We ran r²SCAN+rVV10 on amorphous (B2O3)0.394(SiO2)0.333(Al2O3)0.121(ZnO)0.152 (remark: a learned potential made the glass) and found that its phonon entropy at 300 K is 1.72 k_B per atom and its zero-point energy per atom is 112 meV per atom.
When Fe3 Hf2 Sc1 [#123] is calculated with r2SCAN meta-GGA, the convex hull distance ΔE_hull is 156 meV per atom, the E_coh per atom is 5.16 eV/atom, the total DOS at the Fermi energy is 0.34 per eV per atom, the γ_band is 4.86 mJ/(mol K²), the ρ is 10.45 g/cm³ and the ΔE_f with SOC is -0.047 eV/atom.
When Co1 Cu2 In2 [#156] (on the lattice of CoAu2In2) is calculated with PBEsol+DMFT, the linear specific heat coefficient γ is 22.275 mJ/(mol K²).
When Ca2Pd3AuSn4 [P-4m2] is calculated with r2SCAN meta-GGA, the convex hull distance ΔE_hull is 50 meV per atom, the E_coh per atom is 3.94 eV/atom, the total DOS at the Fermi energy is 0.40 per eV per atom, the γ_band is 9.5 mJ/(mol K²), the ρ is 7.83 g/cm³ and the ΔE_f with SOC is -0.644 eV/atom.
When Ru1 Sc1 Y1 [#189] is calculated with r2SCAN meta-GGA, the convex hull distance ΔE_hull is 44 meV per atom, the E_coh per atom is 5.21 eV/atom, the total DOS at the Fermi energy is 0.24 per eV per atom, the γ_band is 1.71 mJ/(mol K²) and the ρ is 6.06 g/cm³.
We ran r2SCAN meta-GGA on Ge1 S2 Y3 [#71] and found that its convex hull distance ΔE_hull is 0.0 meV per atom, its E_coh per atom is 5.64 eV/atom, its total DOS at the Fermi energy is 0.26 per eV per atom, its γ_band is 3.66 mJ/(mol K²) and its ρ is 4.91 g/cm³.
When ordered CeW0.5Mo0.5N3 [#14] is calculated with r2SCAN meta-GGA, the convex hull distance ΔE_hull is 1 meV per atom, the E_coh per atom is 6.18 eV/atom, the total DOS at the Fermi energy is 0.55 per eV per atom, the γ_band is 6.50 mJ/(mol K²), the ρ is 8.83 g/cm³ and the ΔE_f with SOC is -1.154 eV/atom.
Measurements on O1 Sr1 (Fm-3m) find a standard entropy of 54.4 J/(mol K) (298.15 K, evaluated compilation). We ran PET-OMAD-S (machine-learned potential) on O1 Sr1 [#194] (started as wurtzite) and found that its S_298.15 is 54.44 J/(mol K).
We ran a learned potential, harmonic, on a structure that the potential relaxed and DFT didn't on Ba2Au17 [R-3m] (element: Ba) and found that its upper edge divided by lower edge of the lowest-frequency gap in the phonon spectrum computed with a machine-learning force field (1 without a gap) is 1, its vibrational zero-point energy calculated with a machine learning force field is 16.6 meV per atom, its MLIP vibrational entropy S_vib at 298 K is 931 J/(mol K), its Ba phonon band center (MLIP) is 93 cm⁻¹ and its MLIP-predicted per-axis RMS thermal displacement of Ba atoms at 298 K is 0.101 Å.
We ran r²SCAN+rVV10 on amorphous Sn15Se85 (remark: a learned potential made the glass) and found that its phonon entropy at 300 K is 5.35 k_B per atom and its zero-point energy per atom is 24.0 meV per atom.
We ran PBEsol, harmonic, at constant volume on YGa2 [P6/mmm] (element: Ga) and found that its constant-volume heat capacity at 298 K (PBEsol, harmonic approximation) is 71.1 J/(mol K).
We ran r²SCAN+rVV10 on amorphous Si91H9 (ρ = 2.272 g/cm³) (remark: a learned potential made the glass) and found that its phonon entropy at 300 K is 2.35 k_B per atom and its zero-point energy per atom is 71.3 meV per atom.